First-principles data

According to r2SCAN+rVV10, Cs$_{3}$Ag$_{3}$Sb$_{2}$ (space group R$\bar{3}$m) has a formation energy of -0.4 eV/atom.
At the DFT (PBEsol) level, Ge$_{3}$Sn (space group P$\bar{4}$m2) shows an elastic Debye temperature of 288.3 K.
At the the Bethe-Salpeter equation (on r2SCAN's bands) level, RbTlI2 (space group P4/mmm) shows a binding energy of the lowest singlet exciton by the Bethe-Salpeter equation of 0.271 eV, a height of the first bright exciton above the lowest singlet of 0.000 meV and a separation of the lowest singlet from the first that isn't dark of 0.000 meV.
At the PET-OMat-S (machine-learned potential) level, Ta3Al5 (space group P4/mmm) shows a lowest optical phonon at the zone centre (negative if imaginary) of 82.74 cm⁻¹.
According to DFT (PBEsol), LuNiSn4 (space group Cmcm) has a density of 8.93 g/cm³ and a states at Fermi level of 0.35 per eV per atom.
At the DFT (PBE) level, Ni3CuIn2 (space group P-6m2) (on the lattice of Ni3AgIn2) shows a density of states within about 0.2 eV of the Fermi level of 0.594 states/eV per atom.
According to DFT (PBEsol), K (potassium) (space group Im$\bar{3}$m) (under 3 GPa pressure) has a calculated band gap of 0.0 eV. When K (Im-3m) at ambient pressure is measured, the band gap is 0 eV (a metal, no gap).
According to MACE-MPA-0 (machine-learned potential), Cu (copper) (-1.6% biaxial strain parallel to (001)) has a volume of 12 Å³/atom. As measured, unstrained Cu (Fm-3m) has a volume of 11.81 Å³/atom (diffraction).
At the AM05 level, Mg$_{2}$Mn$_{2}$N (space group P4/mmm) shows a density of states within about 0.4 eV of the Fermi level of 0.738 states/eV per atom and a largest spin moment on one atom of 3.893 μB.
According to DFT (PBE), neutral Vac$_\text{Cu}$ in Mg$_{2}$AuCu$_{3}$ (space group R$\bar{3}$m) (in-plane biaxial strain of -0.75%, (0001) orientation (pseudocubic {111}), 24-atom simulation cell) has a mean outward shift of the defect site's first shell of neighbours of -0.017 Å and a largest shift of a host atom of 0.086 Å.
According to DFT (PBEsol), In$_\text{Cd}$ in a sheet of CdCl$_{2}$ (cadmium chloride) (x_In = 14.3%) has a height between the outermost atoms of 2.936 Å, a mean distance from the doped site to its 6 nearest neighbours of 2.755 Å and a change in area per atom of 1.622 %.
At the LDA (VWN) level, AlB2-type lutetium diboride shows a density of states within about 0.2 eV of the Fermi level of 0.292 states/eV per atom and a mean Fermi velocity of 6.809 10⁵ m/s.